First-principles data

CdBr2 [R-3m], on the lattice of CdCl2 by PBE+D3(BJ) → lowest optical phonon frequency at Γ (imaginary shown as negative) 95.73 cm⁻¹, one-third of the trace of the high-frequency dielectric tensor 4.726, long-wavelength index of refraction (isotropic average) 2.174; vs measured: unstrained CdBr2 (R-3m): refractive index 1.866 (at 589 nm, least principal value)
SnAlTe [R-3m] by r2SCAN+rVV10 → net spin moment 0.00 Bohr magnetons per atom
BaK2Br4 [I-42d] by r2SCAN+rVV10 → crystal density 3.85 g cm⁻³, formation energy ΔE_cp relative to the most competing phases 2 meV/atom, cohesive energy 3.65 eV/atom
ScMnKSe3 [Cmcm] by r2SCAN+rVV10 → crystal density 4.13 g cm⁻³, formation energy ΔE_cp relative to the most competing phases 16 meV/atom, cohesive energy 4.34 eV/atom
Cs2NaSbCl6 double perovskite [Fm-3m] by the Bethe-Salpeter equation (on r2SCAN's bands) → E_b^BSE (lowest singlet exciton) 0.859 eV, first bright exciton energy above S_1 0.000 meV, energy difference ΔE between the first non-dark singlet state and the lowest singlet state 0.000 meV, total oscillator strength of the lowest bright exciton 2.79 per nm³, lowest bright exciton oscillator strength for optimally polarised light 2.8 per nm³, exciton singlet–triplet splitting 1039.8 meV
Pd8NbTi [Pmm2] by r²SCAN → crystal density 10.96 g cm⁻³, formation energy ΔE_cp relative to the most competing phases 6 meV/atom, cohesive energy 4.86 eV/atom, electronic DOS g(E_F) 0.50 per eV per atom
BaLaFe8 [P4/mmm] by r²SCAN → max. atomic moment 2.93 μB, μ_0M 0.00 T, absolute value of the spin polarization at E_F 0.0 %, magnetic energy difference ΔE = E_other − E_FM (lowest-energy other order) -33 meV per magnetic atom
GaLiNa2P2 [P-4m2] by DD-RSH-CAM with spin-orbit coupling → calculated band gap E_g 1.62 eV
Ag3PS4 [Cm] by r²SCAN → high-frequency dielectric constant ε_∞ (r2SCAN) 6.51
SrReO3 [Pnma] by r2SCAN with spin-orbit coupling → θ_cant 0.00 deg, net canted moment per magnetic ion 0.000 μB
Zn2MgS3 [I-4m2] by GGA-PBEsol → hole conductivity effective mass (directional harmonic mean) 0.453 m₀
Ba2SbBr [R-3m] by HSE → calculated smallest valence-to-conduction band separation at the same k-point 1.57 eV
BiTlPo2 [Fd-3m] by r2SCAN+rVV10 → compression modulus 35 GPa
BeHf3 [P6_3/mmc] by GGA-PBEsol → V/N 18.2 Å³ per atom
NaCd4As3 [R-3m] by GGA-PBE → crystal density 5.71 g cm⁻³, formation energy ΔE_cp relative to the most competing phases -7 meV/atom, cohesive energy 1.84 eV/atom, electronic DOS g(E_F) 0.03 per eV per atom
Re3Mo5 [P-4m2] by r²SCAN → V/N 15.4 Å³ per atom
ZrCaSe2 [R-3m] by r²SCAN → width of the hyperbolic energy window 0.75 eV, metric chroma (C*) 26, L* colour parameter 71, red–green coordinate a* 0.00, b* value 26, smallest principal plasma frequency ħω_p 2.51 eV
Al3ZnCo4 [Im-3m], compare: mixture by LDA against the same mixture → formation energy with respect to competing phases (LDA) -3 meV/atom
alpha-Sn, (001) plane strained biaxially by +3% by GGA-PBEsol → density of states within about 0.2 eV of the Fermi energy 0.098 states/eV per atom, ΔE vs. the undeformed cell 10.68 meV/atom, mean in-plane normal stress in the tension-positive convention 1.602 GPa
rocksalt CaS, (001) plane strained biaxially by +0.8% by GLLB-SC → calculated band gap E_g 4.60 eV; vs measured: unstrained CaS (Fm-3m): band gap 4.4 eV
AuMgGd [P-62m] by GGA-PBE → crystal density 8.90 g cm⁻³, formation energy ΔE_cp relative to the most competing phases -90 meV/atom, cohesive energy 3.43 eV/atom, electronic DOS g(E_F) 0.86 per eV per atom
α-Ti [P63/mmc] by r²SCAN → stiffness matrix element C13 76.36 GPa, stiffness matrix element C33 198.6 GPa, stiffness matrix element C44 51.90 GPa, orientationally averaged unscreened plasma frequency 3.915 eV, intraband plasma frequency ω_p (E ∥ ab) 3.851 eV, ħω_p,c 4.040 eV; vs measured: C13 68 GPa (hcp, 4 K), C33 181 GPa (α (hcp), single crystal, 298 K), C44 47 GPa (hcp, single crystal), plasma energy 2.52 eV (Drude fit by eye to infrared optical constants)
zinc-blende BP [F-43m], at 20 GPa by GGA-PBEsol → lattice parameter a 4.372 angstrom, crystal density 3.320 g cm⁻³, ⟨d_NN⟩ 1.893 angstrom, shortest P–X distance (X in the first shell) 1.893 angstrom, first-shell P bond distance (max.) 1.893 angstrom, relative volume change -9.359 %; vs measured: BP (zinc blende, F-43m) at ambient pressure: a = 4.538 Å (single crystal, 100 K, single-crystal XRD); BP (zincblende, F-43m) at ambient pressure: density 2.94 g/cm³
antifluorite Na2O, at p = 2.5 GPa by GGA-PBEsol → compression modulus 60 GPa; vs measured: Na2O (Fm-3m) at ambient pressure: bulk modulus 55.6 GPa (synchrotron powder X-ray diffraction in a diamond anvil cell)